First-principles data

| Crystal | Symmetry | System | Functional | Remark | Result | experiment |
|---|---|---|---|---|---|---|
| mercury(II) selenide (HgSe) | Pnma | - | r2SCAN meta-GGA | - | volume 28.9 Å³ per atom | HgSe (F-43m): volume = 28.07 Å³/atom (diffraction) |
| Ta2Rh3 | Fdd2 | (010) surface, 13.1 Å film | r2SCAN+SOC | - | density of states within about 0.2 eV of the Fermi level 0.835 states/eV per atom | - |
| V₃Ru₂Ir | C2/m | - | PET-OMat-S (machine-learned potential) | - | lowest optical phonon at the zone centre (negative if imaginary) -29.00 cm⁻¹ | - |
| CsHF | C2/m | at 3 GPa | DFT (PBEsol) | without LO-TO splitting | highest zone-center phonon 3937 cm⁻¹ | - |
| Sc2Ni3Zn4 | Fmmm | - | r2SCAN meta-GGA | - | nearest neighbours (Ni–Ni) 2.43 Å; nearest neighbours (Ni–Zn) 2.49 Å; nearest neighbours (Sc–Ni) 2.83 Å | - |
| natrotantite (Na₂Ta₄O₁₁) | - | (101̄4) slab, terminated by 2 O over Ta₂O, from the bulk band edges | HSE06 hybrid DFT | - | surface ionization energy 8.58 eV | - |
| Ba₂Hf₃S₈ | C2/m | at 300 K | r2SCAN+rVV10 | - | median free path (heat carriers) 57 nm; median speed (heat carriers) 2.1 km/s; median lifetime (heat carriers) 24 ps | - |
| RbCeTeCl₂ | Cmcm | - | r2SCAN+rVV10 | - | electron mass (along a) 0.39 m_e; electron mass (along c) 0.40 m_e | - |
| C2H4ONF | P-1 | - | r2SCAN+rVV10 | - | field gradient Vzz (O) -12.7 ×10²¹ V/m²; field gradient's asymmetry (O) 0.66; quadrupole coupling size (O) 7.83 MHz; highest NQR line (O) 2.19 MHz; field gradient Vzz (N) -5.64 ×10²¹ V/m²; field gradient's asymmetry (N) 0.34 | - |
| SrRuIrO₆ | P312 | - | r2SCAN and HSE06 | - | elastic constant (C11) 225 GPa; elastic constant (C12) 135 GPa; elastic constant (C13) 60.8 GPa; elastic constant (C33) 94.3 GPa; elastic constant (C44) 38.0 GPa; elastic constant (C15) -13.0 GPa | - |
| amorphous Ge15Se75Te10 | - | - | r2SCAN+rVV10 | a learned potential made the glass | electronic dielectric constant 7.55; static dielectric constant 9.77 | - |
| BaLa₂Te₃ | P3̄m1 | - | HSE06 hybrid DFT | - | calculated band gap 0.00 eV | - |
| brannerite-type ZnV2O6 | C2/m | interstitial O | r2SCAN with HSE06 band edges | - | unpaired electrons (charge +4) 0.00; unpaired electrons (charge +3) 1; unpaired electrons (charge +2) 0.00; unpaired electrons (charge +1) 1; unpaired electrons (charge 0) 0.00; unpaired electrons (charge -2) 0.00 | - |
| PtTeS/MoSe₂ heterobilayer | - | - | HSE06 with r2SCAN's spin-orbit shift | - | calculated lower sheet's gap 1.79 eV; calculated upper sheet's gap 1.23 eV | - |
| A-lanthanum(III) oxide | - | - | DD-RSH-CAM | - | calculated band gap by DD-RSH-CAM 6.32 eV | band gap = 6.0 eV (indirect, approximate) |
| cubic double perovskite Sr₂CdWO₆ | Fm3̄m | - | r2SCAN shifted to the HSE06 gap | - | refractive index at long wavelengths 2.04; electronic permittivity 4.16; refractive index at 589 nm 2.09; Abbe number 28; onset of direct absorption at 1 per μm 4.65 eV; calculated onset above band gap 0.16 eV | - |
| Lu4Zr3O12 | P1 | - | r2SCAN + spin-orbit coupling | - | valence spin splitting 34 meV; conduction spin splitting 4 meV | - |
| (010) MgSn₅Te₆ surface | C2/m | 13.2 Å film | DFT (PBEsol) | - | surface electron affinity 4.13 eV | - |
| LiInSi₂O₆ pyroxene | - | - | r2SCAN meta-GGA | - | r2SCAN gap without the coupling 4.58 eV | - |
| Sc₅ZrP₆ | C2/m | - | r2SCAN meta-GGA | - | volume 18.7 Å³ per atom | - |
| MgAl2GeN4 | I-42m | - | r2SCAN meta-GGA | - | mean static permittivity 8.2; mean polar phonon 104 meV; mean phonon 61 meV | - |
| BaYCuTe₂S | Cmcm | hole carriers | r2SCAN + spin-orbit coupling | The undoped crystal's own electrons and holes change the coefficient by 10 μV/K or more up to 10¹⁹ per cm³ at 900 K, and the second set's often at heavier doping and lower temperature too. Those values hang on the gap, and on giving electrons and holes the same relaxation time. r2SCAN usually makes a gap too narrow. HSE06 gives these bands a gap of 1.06 eV | highest power factor over relaxation time (300 K) 4.9 ×10¹⁰ W/(m K² s); highest power factor over relaxation time (600 K) 15 ×10¹⁰ W/(m K² s); highest power factor over relaxation time (900 K) 27 ×10¹⁰ W/(m K² s) | - |
| Na₄TlIn₃O₈ | R3̄m | at 600 K | r2SCAN meta-GGA | - | lattice thermal conductivity (a) 3.5 W/(m K); lattice thermal conductivity (b) 3.5 W/(m K); lattice thermal conductivity (c) 1.9 W/(m K) | - |
| GdOs₂B₂ | Fddd | - | r2SCAN meta-GGA | - | nearest neighbours (Os–B) 2.07 Å; nearest neighbours (Gd–B) 2.79 Å | - |